DFT results

Formula & Symmetry & Case & Functional & Remark & Result & measured \\
\hline
NbV5 & Cmmm & - & BLYP & - & DOS within ~0.2 eV of E$_F$ 1.665 states/eV per atom & - \\
(112)-oriented LaAsTe surface & Pnma & - & r2SCAN+rVV10 & - & surface energy γ 0.8 J/m^2 & - \\
Co2S3 & R-3 & - & r2SCAN & - & net magnetization 0.18 T; spin polarisation at the Fermi level 28 % & - \\
ordered AlP$_{0.6}$Sb$_{0.4}$ & I$\bar{4}$m2 & - & SCAN & - & theoretical band gap E$_g$ 1.1 eV & - \\
titanium cobalt nitride (Ti$_6$Co$_2$N) & P2$_1$/c & - & r2SCAN & - & magnetic moment 0.0 μB/atom & - \\
Na$_2$Ti$_2$Sb$_2$O & I4/mmm & - & vdW-DF-cx & - & length of lattice vector a 4.105 Å; c lattice constant 16.725 Å & a = 4.144, c = 16.561 Å \\
AlSb$_2$Te$_2$BrCl$_4$ & C2/c & - & r2SCAN+rVV10 & - & heat of formation -1.0 eV/atom & - \\
Ag2HgGeTe4 & I-4 & - & r2SCAN with spin–orbit coupling & The undoped crystal's own electrons and holes change the coefficient by 10 μV/K or more up to 10¹⁹ per cm³ at 300 K, up to 10¹⁹ at 600 K and up to 10²⁰ at 900 K, and the second set's often at heavier doping and lower temperature too. Those values, of which some even have their sign reversed, hang on the gap, and on giving electrons and holes the same relaxation time. r2SCAN usually makes a gap too narrow. HSE06 gives these bands a gap of 0.33 eV & electrical conductivity per relaxation time σ/τ of the undoped material at 300 K 0.41 ×10¹⁸ per Ω m s; electrical conductivity per relaxation time σ/τ of the undoped material at 600 K 1.1 ×10¹⁸ per Ω m s; electrical conductivity per relaxation time σ/τ of the undoped material at 900 K 2.4 ×10¹⁸ per Ω m s & - \\
(110)-oriented KCaClBr$_2$ surface & Cmcm & 12.1 Å thick film & HSE06 & - & average nearest-neighbor distance 2.849 Å; film thickness measured between the outermost atomic centers 11.12 Å; minimum interatomic distance 2.691 Å & - \\
C$_4$H$_{16}$Ga$_2$MnN$_4$S$_4$ & C2/c & - & r2SCAN+rVV10 & - & Pugh ratio (K/G) 1.94; longitudinal speed of sound 4.16 km/s; v$_t$ 2.30 km/s; Debye velocity 2.56 km/s; Debye temperature θ$_D$ 348 K; κ$_L$,min 1.0 W/mK & - \\
potassium thorium fluoride (K₃ThF₈) & Pm3̄m & - & r2SCAN & - & heat of formation -3.4 eV/atom & - \\
body-centered tetragonal In(110)/tetragonal BiOF(001) interface & - & - & r2SCAN+rVV10 & - & smallest cross-interface atomic separation 2.57 Å; interfacial dipole 0.286 eV & - \\
Mg8Sb & I4/mmm & - & r2SCAN & - & product of resistivity and electron mean free path along the least favourable axis 13.9 ×10⁻¹⁶ Ω m² & - \\
sodium strontium iron fluoride (NaSrFeF$_6$) & P2$_1$2$_1$2$_1$ & at a temperature of 300 K & r2SCAN+U & - & lattice thermal conductivity along the a axis 0.89 W/mK; κ$_L$ along b 0.78 W/mK; phonon thermal conductivity parallel to c 0.85 W/mK & - \\
WMoRuRh & P4/mmm & 4 + 4 superlattice & TM & - & DOS within ~0.4 eV of E$_F$ 0.800 states/eV per atom & - \\
cesium lithium antimonide (CsLi$_2$Sb) & Fm$\bar{3}$m & - & r2SCAN & - & theoretical lowest direct bandgap 1.542 eV & - \\
tin sulfide (Sn$_5$S$_7$) & C2/m & (001) face & r2SCAN+rVV10 & - & surface energy γ 0.2 J/m^2 & - \\
MoIrGeSi & P4mm & - & vdW-DF2 & doubtful: it includes the strain energy of another functional's geometry & heat of formation 0.3 eV/atom & - \\
(010)-oriented RbBiSiS$_4$ surface & P2$_1$/c & terminated by half a plane of S, with half a plane of S and S beneath & r2SCAN+rVV10 & - & outward displacement of the outermost S atoms relative to the slab centre -0.13 Å & - \\
scandium hafnium gallium carbide (Sc$_2$HfGaC) & P4/mmm & - & PBEsol & - & DOS within ~0.2 eV of E$_F$ 0.379 states/eV per atom; Voigt–Reuss–Hill shear modulus 98.05 GPa; Hill Young's modulus E$_H$ 233.0 GPa; C$_{11}$ 272.0 GPa; C$_{12}$ 36.74 GPa; C$_{13}$ 44.69 GPa & - \\
titanium manganese silicide (TiMnSi) & P$\bar{6}$2m & - & r2SCAN & - & bandwidth of hyperbolic dispersion 0.00 eV; average interband ε₂ between 800 and 2500 nm 34 & - \\
Ca$_5$Si$_2$N$_6$ & C2/c & - & r2SCAN & - & modulus of rigidity (G) 52.4 GPa; Young's modulus of elasticity 135 GPa; Poisson's ratio 0.29; volumetric mass density 3.07 g/cm³; inverse volume compressibility 104 GPa; universal anisotropy index A^U 1.0 & - \\
CdMgO2 & I-42d & - & PBEsol & - & theoretical lowest direct bandgap 1.127 eV & - \\
vanadium manganese germanide (V$_2$Mn$_3$Ge) & Cmmm & - & r2SCAN & - & modulus of rigidity (G) 76 GPa; Young's modulus of elasticity 183 GPa & - \\
gadolinium manganese boride (GdMnB$_4$) & Pbam & - & r2SCAN & - & product of resistivity and electron mean free path along the least favourable axis 40.5 ×10⁻¹⁶ Ω m²; spin polarization of the current 2 % & - \\
magnesium indium gallium oxide (MgInGaO$_4$) & Imma & - & r2SCAN & - & ΔE$_{hull}$ 41 meV atom⁻¹; cohesive energy of the solid 4.86 eV/atom; volumetric mass density 5.74 g/cm³ & - \\
LuPd$_2$Au$_2$ intermetallic & C2/m & - & r2SCAN+SOC & - & DOS within ~0.4 eV of E$_F$ 0.436 states/eV per atom & - \\
Ba$_3$Pd$_4$In$_4$ intermetallic & Immm & - & r2SCAN & - & heat of formation -0.7 eV/atom & - \\
Ag4Al & I4/m & - & r2SCAN & - & real part of the dielectric function at 633 nm -15; ε″(633 nm) 3.5 & - \\
BaCaMgSb2 & Cmc21 & - & r2SCAN+rVV10 & - & electron band mass 0.32 m_e & - \\
ZrAu$_2$Ga intermetallic & Fm$\bar{3}$m & - & r2SCAN+SOC & - & theoretical band gap E$_g$ 0.0 eV & - \\
sodium vanadium selenide (NaV$_5$Se$_8$) & Cm & - & r2SCAN & - & magnetic moment 0.7 μB/atom & - \\